Simulation summary

LDA predicts that Br4 Cs1 H2 K1 (I422) has an elastic constant C13 of 11.93 GPa, an elastic constant C33 of 20.01 GPa, an elastic constant C44 of 5.16 GPa and a Poisson's ratio (Hill average) of 0.355.
HSE06 + spin-orbit coupling predicts that holes in Ba3Hf2TiO9 (P-3m1) has a Seebeck coefficient at 300 K (doping 1e+18 per cm³) of 739 μV/K, a Seebeck coefficient at 300 K (doping 1e+19 per cm³) of 541 μV/K, a Seebeck coefficient at 300 K (doping 1e+20 per cm³) of 344 μV/K and a Seebeck coefficient at 300 K (doping 1e+21 per cm³) of 160 μV/K.
HSE predicts that Ba2Cu3O5 (Immm) has a sizes of the largest moments within atomic spheres (Cu) of 0.68 μB and a sizes of the largest moments within atomic spheres (O) of 0.12 μB.
r²SCAN predicts that BaAg2CrS4 (I222) has an electron density of states mass of 4.3 m_e, an effective density of conduction states at 300 K of 2.3e+20 per cm³, a distance to the next conduction band of its spin of 0.11 eV, a distance to the conduction bottom of the other spin of 0.72 eV, a hole mass of 0.53 m_e and a hole density of states mass of 0.48 m_e.
r²SCAN+D3(BJ)-ATM gives neutral V_Se (site 3 of 3) in B1 Sc6 Se5 (C2/m) (36-atom supercell) a density of states within about 0.4 eV of the Fermi level of 0.444 states/eV per atom.
r²SCAN gives Li7TaO6 (R3) a vibrational free energy (50 K) of 77 meV/atom, a vibrational free energy (100 K) of 76 meV/atom, a vibrational free energy (200 K) of 71 meV/atom, a vibrational free energy (298 K) of 59 meV/atom, a vibrational free energy (600 K) of -10 meV/atom and a vibrational free energy (1000 K) of -157 meV/atom.
r²SCAN gives Mn3 Nb2 Pt1 (R-3m) a mean spins with what they induce (Mn) of 2.69 μB.
r²SCAN shifted to the HSE06 gap predicts that Li1 Pu2 S4 Tl1 (Cmcm) has a calculated onset above band gap of 0.00 eV, an onset of direct absorption at 10 per μm of 2.01 eV, a direct absorption at 589 nm of 15 per μm and an efficiency of an ideal solar cell 0.5 μm thick by direct absorption of 23.8 %.
HSE predicts that SrBiO3 (P21/c) (remark: without LO-TO splitting) has a highest zone-center phonon of 588 cm⁻¹.
GGA-PBEsol gives Cd5 S1 Se1 Te3 (R3m) (+1.6% [0001] uniaxial strain, lateral dimensions fixed) a lowest optical phonon at the zone centre (negative if imaginary) of 21.44 cm⁻¹.
r²SCAN predicts that HfPd2Pt5 (Fmmm) has a states at the Fermi level per eV per atom of its element (Hf 5d) of 0.35, a states at the Fermi level per eV per atom of its element (Pd 4d) of 0.65 and a states at the Fermi level per eV per atom of its element (Pt 5d) of 0.91.
r²SCAN gives Hf1 Mo1 V2 (Immm) a volume of 16.4 Å³ per atom.
GW (G0W0 from r²SCAN) predicts that K3AlF6 (Fm-3m) (-2% biaxial strain in the (001) plane) has a calculated band gap of 10.74 eV.
r²SCAN gives Ba3 In3 Zn2 (Cmcm) a colour CIELAB (L*) of 77, a colour CIELAB (a*) of 1, a colour CIELAB (b*) of -1 and a colour CIELAB (C*) of 2.
r²SCAN predicts that Ag3 In2 Y4 (C2/m) has a states at the Fermi level of 0.61 per eV per atom.
r²SCAN+rVV10 gives mercury(I) azide (P2₁/c) a nearest neighbours (N–N) of 1.15 Å and a nearest neighbours (Hg–N) of 2.18 Å.
r²SCAN predicts that the (111) surface of NaGaCl4 (P212121) has a surface energy of 0.11 J/m².
HSE predicts that CdAuO2 (P-1) has a calculated least direct gap of 2.55 eV, a calculated band gap with spin-orbit coupling of 2.23 eV, a density of 9.76 g/cm³ and an energy above competing phases of 39 meV/atom.
r²SCAN gives GaSnSb (P-3m1) (+1.5% uniaxial strain along [1-100]) (remark: without LO-TO splitting) a highest zone-center phonon of 244 cm⁻¹.
r²SCAN predicts that Cu1 La2 N2 (I4/mmm) has a unscreened plasma energy of free electrons of 3.93 eV, a least unscreened plasma energy over polarisations of 3.55 eV, a lowest plasmon of 1.49 eV, a width of clear window above plasmon of 0.00 eV, a sunlight absorbed by an opaque piece of 62 % and a daylight through a 10 nm film of 60 %.
As measured, SrFeO3 (Pm-3m) has a saturation moment per atom of 0.7 μB (in a saturating field, 4 K, pulsed-field magnetization along [111]). r²SCAN predicts that cubic perovskite SrFeO3 (Pm-3m) has a magnetic moment of 0.79 μB per atom.
r²SCAN gives Ca1 Ge2 Ru1 (P2₁/m) an interband ε2 (0.5 eV) of 41, an interband ε2 (0.75 eV) of 29, an interband ε2 (1 eV) of 21, an interband ε2 (1.25 eV) of 16, an interband ε2 (1.5 eV) of 15 and an interband ε2 (2 eV) of 13.
BLYP+D3(BJ) predicts that copper trifluoride (P6₃22) (-2% isotropic strain within the (10-10) plane) has a lowest optical phonon at the zone centre (negative if imaginary) of 147.1 cm⁻¹.
r²SCAN+D3(BJ) predicts that C₅H₁₀N₁₀O₂ (P-1) (at p = 2 GPa) (remark: doubtful) has a hole mass (harmonic mean over directions) of 6.523 m_e.
r²SCAN predicts that B1 Ge2 Ru2 Sr1 (P4/mmm) has a states at the Fermi level of 0.35 per eV per atom.
r²SCAN + spin-orbit coupling predicts that Cd1 Hg2 Se1 Te2 (Cmc2₁) (remark: The undoped crystal's own electrons and holes change the coefficient by 10 μV/K or more up to 10¹⁹ per cm³ at 300 K, up to 10²⁰ at 600 K and up to 10²⁰ at 900 K, and the second set's often at heavier doping and lower temperature too. Those values, of which some even have their sign reversed, hang on the gap, and on giving electrons and holes the same relaxation time. r2SCAN can close a real gap. HSE06 gives these bands a gap of 0.25 eV) has a undoped conductivity over relaxation time (a, 300 K) of 0.52 ×10¹⁸ per Ω m s, a undoped conductivity over relaxation time (a, 600 K) of 1.3 ×10¹⁸ per Ω m s, a undoped conductivity over relaxation time (a, 900 K) of 2.4 ×10¹⁸ per Ω m s, a undoped conductivity over relaxation time (b, 300 K) of 0.45 ×10¹⁸ per Ω m s, a undoped conductivity over relaxation time (b, 600 K) of 1.2 ×10¹⁸ per Ω m s and a undoped conductivity over relaxation time (b, 900 K) of 2.2 ×10¹⁸ per Ω m s.
r²SCAN gives C2 Fr1 O6 Y1 (C2/c) an energy above hull of 0.0 meV/atom, a density of 4.91 g/cm³ and a formation energy with spin-orbit coupling of -2.271 eV/atom.
r²SCAN with HSE06 band edges gives Ti_C in C1 N4 Si2 (Aea2) (μ_i fixed by the host's decomposition phases) a formation energy with Fermi level in mid gap of 3.89 eV.
r²SCAN gives Mg1 Se4 Zn3 (I-42m) an elastic constant (C11) of 81.8 GPa, an elastic constant (C12) of 50.1 GPa, an elastic constant (C13) of 50.3 GPa, an elastic constant (C33) of 81.7 GPa, an elastic constant (C44) of 35.6 GPa and an elastic constant (C66) of 35.6 GPa.
r²SCAN+rVV10 predicts that Bi1 K2 Sn1 (Pbcm) has a resistivity times mean free path along worst axis of 386 ×10⁻¹⁶ Ω m².
In the lab, NdMn2Si2 (I4/mmm) shows a volume of 16.80 Å³/atom (diffraction). r²SCAN gives NdMn2Si2 (I4/mmm) a volume of 17.8 Å³ per atom.
r²SCAN predicts that amorphous (TiO₂)₀.₃₇₂(WO₃)₀.₃₄₆(Nb₂O₅)₀.₁₅₄(La₂O₃)₀.₁₂₈ (remark: a learned potential made the glass) has a static dielectric constant of 18.712.